Computed values

GeOPb₃ (Imma) by HSE06 → energy of formation -0.11 eV/atom
NbP2 (C2/m) by r2SCAN → density 5.33 g/cm³, energy above competing phases -26 meV/atom, cohesive energy 5.17 eV/atom, states at Fermi level 0.04 per eV per atom; vs experiment: density 5.392 g/cm³ (X-ray)
ordered TiPdSi₀.₅Ge₀.₅ (P2₁/m), superlattice, 2/2 stacking by LAK (remark: doubtful: the average over energy may be far from the value at the Fermi level itself, and can even change the other way) → density of states within about 0.4 eV of the Fermi level 0.386 states/eV per atom
F₇GeTa (P2₁) by r²SCAN+rVV10 shifted to the HSE06 gap → refractive index at long wavelengths 1.68, electronic permittivity 2.81, refractive index at 589 nm 1.70, birefringence at long wavelengths 0.016, birefringence at 589 nm 0.015, Abbe number 43
LaVO4 (I41/a), (001) surface, 8.9 Å film by HISS+SOC → theoretical band gap 5.28 eV; vs experiment: bulk LaVO4 (monoclinic monazite, P21/c): band gap 3.5 eV (powder)
Ag₃AsSe₄ (P4̄3m), biaxial ε_∥ = -0.8%, (111) plane by BLYP → energy relative to the unstrained cell 0.462 meV/atom, mean in-plane stress, positive in tension -0.363 GPa
Au₂V (Cmcm) by HSEsol (remark: in its own antiferromagnetic order) → net moment 0.00 μB/atom
ZnTe (F-43m), interstitial W by DD-RSH-CAM → zero phonon line (electron capture at charge +2) 1.68 eV, relaxation energy (electron capture at charge +2) 0.18 eV, mean phonon energy (electron capture at charge +2) 20 meV, lower bound on the Huang Rhys factor (electron capture at charge +2) 9.3, classical barrier to nonradiative capture (electron capture at charge +2) 3.06 eV, emission peak if radiative (electron capture at charge +2) 1.49 eV
NiScZn₁₁ (C2/m) by r2SCAN → width of hyperbolic range 0.00 eV, mean interband ε2 from 800 to 2500 nm 45
Ba₂PdRb₆ (P3̄m1), start: r²SCAN by G0W0 from r²SCAN → lifetime of electrons at 2 eV by G0W0 2.3 fs, inelastic mean free path of electrons at 2 eV by G0W0 0.7 nm, lifetime of holes at 2 eV by G0W0 3.6 fs, inelastic mean free path of holes at 2 eV by G0W0 0.9 nm, inelastic mean free path of electrons at 5 eV by G0W0 0.1 nm
AlPt2Ga (I4/mmm) by PBEsol → energy of formation -0.71 eV/atom
ReMn (Pmc21) by PBEsol+DMFT at 600 K with a fixed double counting, paramagnetic → paramagnet's gap by DMFT 0.0 eV, largest instantaneous local moment along one axis by DMFT 3.06 μB, paramagnet's largest lasting local moment along one axis by DMFT 2.58 μB